According to rMGGAC, MgY3N in Pm-3m (+3% biaxial strain in the (001) plane) (remark: doubtful: the average over energy may be far from the value at the Fermi level itself, and can even change the other way) has a density of states within about 0.2 eV of the Fermi level of 0.499 states/eV per atom.
At the r²SCAN+rVV10+SOC level, W3Ti in Pmm2, No. 25 (cell parameters taken from W3Mo) (remark: doubtful) shows a density of states within about 0.2 eV of the Fermi level of 0.809 states/eV per atom.
At the PBEsol+SOC level, CaCu5Si in P4/mmm, No. 123 shows a density of states within about 0.2 eV of the Fermi level of 0.271 states/eV per atom.
At the MS2 level, Cr3Si-type Ti3Pt (-1% biaxial strain parallel to (111)) shows a density of states within about 0.2 eV of the Fermi level of 1.192 states/eV per atom.
According to LDA+SOC, cubic perovskite SrFeO3 in Pm-3m, No. 221 has a density of states within about 0.2 eV of the Fermi level of 0.244 states/eV per atom, a largest spin moment on one atom of 2.722 μB and a largest orbital moment on one atom, in size of 0.021 μB. Experiment gives it an ordered moment of 2.96 μB (for Fe, at 2 K, by neutron diffraction, on a single crystal).
At the HSE06 hybrid DFT level, La2GaSi3 in Pmm2, No. 25 (cell parameters taken from Sr2GaSi3) shows a density of states within about 0.2 eV of the Fermi level of 0.541 states/eV per atom.
According to r2SCAN meta-GGA, Ru2Ni3Ag in P4/mmm has a density of states within about 0.2 eV of the Fermi level of 1.211 states/eV per atom, a shear modulus (Hill average) of 95.67 GPa, a Young's modulus (Hill average) of 250.0 GPa, an elastic constant C11 of 368.9 GPa, an elastic constant C12 of 136.4 GPa and an elastic constant C13 of 167.5 GPa.
At the DFT (PBEsol) level, Mn2Au3 in I4/mmm, No. 139 shows a density of states within about 0.2 eV of the Fermi level of 0.441 states/eV per atom, a spin polarisation near the Fermi level of -27.69 % and a largest spin moment on one atom of 3.792 μB.
At the BLYP level, La2ZnSi in Fm-3m, No. 225 (cell parameters taken from La2AgSi) shows a density of states within about 0.2 eV of the Fermi level of 0.789 states/eV per atom and a mean Fermi velocity of 3.485 10⁵ m/s.
At the HSE06 hybrid DFT level, Rh4CuAl5 in P4/mmm, No. 123 shows a density of states within about 0.2 eV of the Fermi level of 0.155 states/eV per atom.
At the DFT-LDA level, RbF2 in I4/mmm shows a density of states within about 0.2 eV of the Fermi level of 1.369 states/eV per atom and a mean Fermi velocity of 1.262 10⁵ m/s.
At the HSE06 hybrid DFT level, Ti2Ga in I4/mmm, No. 139 shows a density of states within about 0.2 eV of the Fermi level of 0.412 states/eV per atom and a mean Fermi velocity of 4.784 10⁵ m/s.
According to r²SCAN+D3(BJ), SbSe2 in P-3m1, No. 164 has a density of states within about 0.2 eV of the Fermi level of 0.532 states/eV per atom, a mean Fermi velocity of 4.743 10⁵ m/s and an energy relative to the C2/m structure of 53.93 meV/atom.
According to AM05+SOC, NbW3 in P4/mmm, No. 123 has a density of states within about 0.2 eV of the Fermi level of 0.395 states/eV per atom and a mean Fermi velocity of 7.507 10⁵ m/s.
According to mBEEF, ZrTi3N2 in Amm2, No. 38 has a density of states within about 0.2 eV of the Fermi level of 0.474 states/eV per atom.
At the DFT (PBEsol) level, In4N3P in P3m1 shows a density of states within about 0.2 eV of the Fermi level of 0.087 states/eV per atom.
At the AM05 level, TaRu3 in P63/mmc, No. 194 shows a density of states within about 0.2 eV of the Fermi level of 1.222 states/eV per atom.
According to DFT (PBEsol), Lu3AlN in Pm-3m, No. 221 has a density of states within about 0.2 eV of the Fermi level of 0.365 states/eV per atom, a shear modulus (Hill average) of 80.92 GPa, a Young's modulus (Hill average) of 193.5 GPa, an elastic constant C11 of 228.5 GPa, an elastic constant C12 of 44.70 GPa and an elastic constant C44 of 74.33 GPa.
According to r2SCAN meta-GGA, MnFe2Pt2Ni5 in P4/mmm, No. 123 has a density of states within about 0.2 eV of the Fermi level of 0.957 states/eV per atom, a spin polarisation near the Fermi level of -62.81 % and a largest spin moment on one atom of 3.748 μB.
At the DFT-LDA level, AsSb5 in Cm, No. 8 (-2.4% biaxial strain parallel to (001)) shows a density of states within about 0.2 eV of the Fermi level of 0.134 states/eV per atom.
At the HSE12s level, BaLaCu2Ge2 in P4mm, No. 99 shows a density of states within about 0.2 eV of the Fermi level of 0.369 states/eV per atom.
At the HSE06 hybrid DFT level, MoPt6Zn in P4/mmm, No. 123 shows a density of states within about 0.2 eV of the Fermi level of 0.433 states/eV per atom, a shear modulus (Hill average) of 98.11 GPa, a Young's modulus (Hill average) of 261.0 GPa, an elastic constant C11 of 347.9 GPa, an elastic constant C12 of 225.3 GPa and an elastic constant C13 of 205.5 GPa.
At the DFT (PBEsol) level, SiC in P-4m2, No. 115 shows a density of states within about 0.2 eV of the Fermi level of 0.236 states/eV per atom.
According to r2SCAN meta-GGA, TiHfMoC3 in Imm2 has a density of states within about 0.2 eV of the Fermi level of 0.316 states/eV per atom, a Drude plasma energy (mean over directions) of 5.102 eV and a resistivity times mean free path, ρλ (mean over directions) of 11.50 10⁻¹⁶ Ω m².
According to MS0, Pt2NiRu5 in I4/mmm, No. 139 (cell parameters taken from Co2NiRu5) has a density of states within about 0.2 eV of the Fermi level of 1.001 states/eV per atom.
At the TM level, SrCoZnGa2 in P4/mmm shows a density of states within about 0.2 eV of the Fermi level of 0.719 states/eV per atom.
According to DFT-LDA, Nb3Co in P4/mmm, No. 123 has a density of states within about 0.2 eV of the Fermi level of 0.975 states/eV per atom, a mean Fermi velocity of 3.490 10⁵ m/s, a spin polarisation near the Fermi level of 9.17 % and a largest spin moment on one atom of 0.791 μB.
At the r2SCAN meta-GGA level, Mo2IrO6 in P-3m1, No. 164 (pressurized to 10 GPa) (remark: not the ground state) shows a density of states within about 0.2 eV of the Fermi level of 0.172 states/eV per atom, a spin polarisation near the Fermi level of -15.43 % and a largest spin moment on one atom of 1.381 μB.
According to r2SCAN meta-GGA, the (110) surface of Mo2GeSi3 in P4mm, No. 99 (9.1 Å thick film) has a density of states within about 0.2 eV of the Fermi level of 0.398 states/eV per atom.
According to r2SCAN meta-GGA, Zr4RuCu in Cmmm, No. 65 (+1% biaxial strain parallel to (100)) has a density of states within about 0.2 eV of the Fermi level of 0.601 states/eV per atom, an energy relative to the unstrained cell of 2.262 meV/atom and a mean in-plane stress, positive in tension of 1.883 GPa.
According to HSE06 hybrid DFT, ScPdAg in Cmcm, No. 63 (strained +1.5% in shear between [010] and [100]) has a density of states within about 0.2 eV of the Fermi level of 0.346 states/eV per atom, an energy relative to the unstrained cell of 0.662 meV/atom and a shear stress of 0.821 GPa.
At the DFT (PBEsol) level, the (110) surface of ScZr5Zn4 in P4/mmm, No. 123 (9.2 Å thick film) shows a density of states within about 0.2 eV of the Fermi level of 1.089 states/eV per atom.